Calculated properties

Fr₂PuF₆ (space group P3̄m1) by r2SCAN shifted to the HSE06 gap => long-wavelength limit of the optical refractive index n_∞ 1.55, electronic contribution to the dielectric constant 2.39, real part of the complex refractive index at 589 nm 1.56, optical anisotropy Δn in the long-wavelength limit 0.032, optical birefringence at 589 nm 0.033, reciprocal dispersive power 78
FeAlW2O8 (space group P-1) by r2SCAN+U shifted to the HSE06 gap => long-wavelength limit of the optical refractive index n_∞ 2.56, electronic contribution to the dielectric constant 6.54, real part of the complex refractive index at 589 nm 2.25, optical anisotropy Δn in the long-wavelength limit 0.215, optical birefringence at 589 nm 0.491, threshold energy for direct absorption of 1 per micrometer 1.20 eV
C₁₆H₁₅N₃O₄ (space group P1̄) by r2SCAN+rVV10 shifted to the HSE06 gap => long-wavelength limit of the optical refractive index n_∞ 1.83, electronic contribution to the dielectric constant 3.34, real part of the complex refractive index at 589 nm 1.90, optical anisotropy Δn in the long-wavelength limit 0.503, optical birefringence at 589 nm 0.619, reciprocal dispersive power 13
NaCaLuH₆ (space group P6̄) by r2SCAN shifted to the HSE06 gap => long-wavelength limit of the optical refractive index n_∞ 1.99, electronic contribution to the dielectric constant 3.97, real part of the complex refractive index at 589 nm 2.06, optical anisotropy Δn in the long-wavelength limit 0.007, optical birefringence at 589 nm 0.000, reciprocal dispersive power 21
KAgHF₆ (space group P1) by r2SCAN shifted to the HSE06 gap => long-wavelength limit of the optical refractive index n_∞ 1.72, electronic contribution to the dielectric constant 2.97, real part of the complex refractive index at 589 nm 1.82, optical anisotropy Δn in the long-wavelength limit 0.129, optical birefringence at 589 nm 0.122, threshold energy for direct absorption of 1 per micrometer 2.58 eV
AgAlSiTe₄ (space group I4̄) by r2SCAN+rVV10 shifted to the HSE06 gap => long-wavelength limit of the optical refractive index n_∞ 2.90, electronic contribution to the dielectric constant 8.40, real part of the complex refractive index at 589 nm 3.31, optical anisotropy Δn in the long-wavelength limit 0.003, optical birefringence at 589 nm 0.003, threshold energy for direct absorption of 1 per micrometer 2.50 eV
Cs2RbBi2Cl9 (space group P321) by r2SCAN shifted to the HSE06 gap + spin-orbit coupling => long-wavelength limit of the optical refractive index n_∞ 1.93, electronic contribution to the dielectric constant 3.74, real part of the complex refractive index at 589 nm 2.04, optical anisotropy Δn in the long-wavelength limit 0.004, optical birefringence at 589 nm 0.001, reciprocal dispersive power 9.4
high-pressure clinoenstatite (MgSiO₃) (space group C2/c) by r2SCAN shifted to the HSE06 gap => long-wavelength limit of the optical refractive index n_∞ 1.64, electronic contribution to the dielectric constant 2.69, real part of the complex refractive index at 589 nm 1.65, optical anisotropy Δn in the long-wavelength limit 0.008, optical birefringence at 589 nm 0.008, reciprocal dispersive power 82; vs observed: MgSiO3 (Pbca): electronic permittivity = 2.69 (along b, 60 K, polarised infrared reflectance); MgSiO3 (enstatite): refractive index = 1.66 (at 589 nm, single listed value); MgSiO3 (enstatite, Pbca): size of the birefringence = 0.01 (at 589 nm)
Rb₃Ge₂Br₇ (space group P2₁/c) by r2SCAN+rVV10 shifted to the HSE06 gap => long-wavelength limit of the optical refractive index n_∞ 1.95, electronic contribution to the dielectric constant 3.81, real part of the complex refractive index at 589 nm 2.03, optical anisotropy Δn in the long-wavelength limit 0.061, optical birefringence at 589 nm 0.087, reciprocal dispersive power 16
Mg2PtO4 (space group Imma) by r2SCAN shifted to the HSE06 gap => long-wavelength limit of the optical refractive index n_∞ 2.07, electronic contribution to the dielectric constant 4.27, real part of the complex refractive index at 589 nm 2.13, optical anisotropy Δn in the long-wavelength limit 0.153, optical birefringence at 589 nm 0.166, reciprocal dispersive power 24
CuAsS2 (space group Pnma) by r2SCAN+rVV10 shifted to the HSE06 gap => long-wavelength limit of the optical refractive index n_∞ 3.38, electronic contribution to the dielectric constant 11.4, real part of the complex refractive index at 589 nm 3.82, optical anisotropy Δn in the long-wavelength limit 0.229, optical birefringence at 589 nm 0.400, threshold energy for direct absorption of 1 per micrometer 1.20 eV
V₂O₅ (space group Fdd2) by r2SCAN shifted to the HSE06 gap => long-wavelength limit of the optical refractive index n_∞ 1.82, electronic contribution to the dielectric constant 3.32, real part of the complex refractive index at 589 nm 1.88, optical anisotropy Δn in the long-wavelength limit 0.037, optical birefringence at 589 nm 0.032, reciprocal dispersive power 18; vs observed: V2O5 (Pmmn): refractive index = 2.42, electronic permittivity = 4
Ba₄YU₃O₁₂ (space group C2/m) by r2SCAN+U shifted to the HSE06 gap => long-wavelength limit of the optical refractive index n_∞ 2.07, electronic contribution to the dielectric constant 4.28, real part of the complex refractive index at 589 nm 2.34, optical anisotropy Δn in the long-wavelength limit 0.058, optical birefringence at 589 nm 0.396, threshold energy for direct absorption of 1 per micrometer 2.13 eV
BaSeO3 (space group P21/m) by r2SCAN shifted to the HSE06 gap => long-wavelength limit of the optical refractive index n_∞ 1.82, electronic contribution to the dielectric constant 3.31, real part of the complex refractive index at 589 nm 1.85, optical anisotropy Δn in the long-wavelength limit 0.130, optical birefringence at 589 nm 0.139, reciprocal dispersive power 41
La₅Si₃N₉ (space group Cmce) by r2SCAN shifted to the HSE06 gap => long-wavelength limit of the optical refractive index n_∞ 2.51, electronic contribution to the dielectric constant 6.29, real part of the complex refractive index at 589 nm 2.64, optical anisotropy Δn in the long-wavelength limit 0.063, optical birefringence at 589 nm 0.082, reciprocal dispersive power 14
Sr₇Y₆SF₃₀ (space group R3̄) by r2SCAN shifted to the HSE06 gap => long-wavelength limit of the optical refractive index n_∞ 1.61, electronic contribution to the dielectric constant 2.58, real part of the complex refractive index at 589 nm 1.62, optical anisotropy Δn in the long-wavelength limit 0.004, optical birefringence at 589 nm 0.004, reciprocal dispersive power 64